DFT results

In2ZnCu5 in P4/mmm; DFT-r2SCAN; interband ε2 (3 eV): 14; interband ε2 (5 eV): 5.8
PaFrCl6 in R-3m; r2SCAN+rVV10; field gradient Vzz (Fr): 7.94 ×10²¹ V/m²; field gradient's asymmetry (Fr): 0.00; field gradient Vzz (Pa): -4.59 ×10²¹ V/m²; field gradient's asymmetry (Pa): 0.00; field gradient Vzz (Cl): 3.16 ×10²¹ V/m²; field gradient's asymmetry (Cl): 0.52
InSnS2Br in P2_1/m, atomically thin sheet, 1 layer; rev-vdW-DF2; energy of formation: -0.63 eV per atom
P-3m1 La2O3(0001) on P-3m1 CaZn2P2(0001); r2SCAN+rVV10; work of separation: 1.57 J/m²; shortest distance across: 2.04 Å; interface dipole: -1.75 eV
Li2Ti6O13 in C2/m, self-trapped hole; DFT-r2SCAN; trapping energy: 0.76 eV; level above valence band: 1.76 eV; distortion energy: 1.00 eV
LaBaCl5 in C2/c; r2SCAN+rVV10; field gradient Vzz (Ba): 4.69 ×10²¹ V/m²; field gradient's asymmetry (Ba): 0.14; quadrupole coupling size (Ba): 26.8 MHz; highest NQR line (Ba): 13.4 MHz; field gradient Vzz (La): 7.95 ×10²¹ V/m²; field gradient's asymmetry (La): 0.44
Ga2PdY3Mg3 in P31m, neutral palladium-on-magnesium antisite, 27-atom cell; DFT-HSE06; density of states within about 0.4 eV of the Fermi level: 0.634 states/eV per atom
AlNaSe2 in I-42d; DFT-HSE06; calculated band gap: 3.68 eV
Pnnm NiSb2 (101) grown on P4_2/mnm FeGa3 (001); r2SCAN+rVV10 (remark: this method failed a lab check: work of separation); work of separation: 2.08 J/m²
V2Ti (103) in I4/mmm; DFT-r2SCAN; work function: 4.45 eV
Cu2SnS3 in Imm2, +1% biaxial strain in the (001) plane; DFT-HSE06; volume: 20.5 Å³ per atom [lab value: unstrained Cu2SnS3 (Cc): volume 20.11 Å³/atom (diffraction)]
TaO2 in P21/c, (001) surface; DFT-r2SCAN; surface ionization energy: 4.51 eV